Computed values

Mg8IrCu2 (space group C2/m) by r2SCAN => number of electrons in occupied 5d states per Ir atom 8.8, centre of gravity of the occupied Ir 5d states with respect to the Fermi energy -2.25 eV, number of electrons in occupied 3d states per Cu atom 9.9, centre of gravity of the occupied Cu 3d states with respect to the Fermi energy -3.19 eV
film of hexagonal La(0001) on PrH₂(111) by r²SCAN+rVV10 => W_sep 1.33 J m⁻², smallest cross-interface atomic separation 2.41 Å, contact potential difference V_CPD 0.49 eV
CrB-type vanadium monoboride by LDA => mean density of states in a window of roughly ±0.2 eV centred on E_F 0.302 states/eV per atom, mean magnitude of the group velocity on the Fermi surface 4.085 10⁵ m/s
aluminum oxide (Al₂O₃) (space group #33) by r2SCAN => average volume per atom 9.0 Å3/atom; vs lab value: volume 9.03 Å³/atom (diffraction)
MgHgSe2 (space group P-4m2), Al on Mg's site by HSE06 => transition level ε(+/0) measured from the VBM 1.50 eV, transition level ε(+/0) measured down from the CBM 0.01 eV
SrIrPdGaSn (space group P4/nmm) by r2SCAN => mean Sr Bader volume 18.3 Å3, mean Ir Bader volume 23.8 Å3, mean Pd Bader volume 24.7 Å3, mean Ga Bader volume 14.9 Å3, mean Sn Bader volume 23.1 Å3
Ca₂LaNbO₆ (space group #146), -1% biaxial strain in the (0001) plane by r2SCAN => static k value 20.4; vs lab value: unstrained Ca2LaNbO6 (P21/c): static permittivity 23 (ceramic, at microwave frequency)
Mo2Pd6Pt (space group C2/m) by r2SCAN => E_form -0.10 eV/atom
VRuIr₆ (space group #123) by r2SCAN => basal-plane resistivity due to electron-phonon scattering at 300 K 13.65 μΩ·cm, c-axis resistivity due to electron-phonon scattering at 300 K 14.24 μΩ·cm, λ 0.471, mean free path of electrons at 300 K 5.356 nm
V₃O₄ (space group #214) by r2SCAN => average volume per atom 10.3 Å3/atom
K₂NpCl₆ (space group #12) by r²SCAN+rVV10 shifted to the HSE06 gap => refractive index in the long-wavelength limit 1.70, ion-clamped dielectric constant 2.88, refractive index n (λ = 589 nm) 1.72, double refraction at long wavelengths 0.009, birefringence Δn at 589 nm 0.009, Abbe number (ν_d) 37
K₂Cu₂TeO₆ (space group #12) by r2SCAN => hull distance 16 meV atom⁻¹, atomization energy per atom 3.87 eV/atom, crystallographic density D_x 4.53 g/cm³, energy of formation including the spin-orbit interaction -1.250 eV/atom
YCo₄Zn (space group #216) by r2SCAN => DOS(E_F) 1.01 per eV per atom
Mg₃IrSi₃ (space group #12) by r2SCAN => theoretical E_g (with SOC) 0.00 eV
Mo4SeTe7 (space group Cm) by evGW@r²SCAN => theoretical smallest valence-to-conduction band gap at the same k-point 1.413 eV
TcN (space group F-43m) by HSE06+D3 => E_form 0.15 eV/atom